compound & symmetry & functional & vibrationally corrected r²SCAN volume at room temperature [Å^3/atom] & expt. \\
\hline
hexagonal Ca₂MgNi₃N₃ & P6̄2m, no. 189 & r2SCAN, at 300 K with vibrations & 16.39 & - \\
half-Heusler YNiSb & - & r2SCAN, at 300 K with vibrations & 21.37 & volume = 20.96 Å³/atom (diffraction) \\
chalcopyrite CaGeN₂ & - & r2SCAN, at 300 K with vibrations & 13.30 & - \\
NaInS2 & I-42d & r2SCAN, at 300 K with vibrations & 26.49 & NaInS2 (R-3m): volume = 20.76 Å³/atom (diffraction) \\
Eu3ErGa2 & Pmc21 & r2SCAN, at 300 K with vibrations & 29.32 & - \\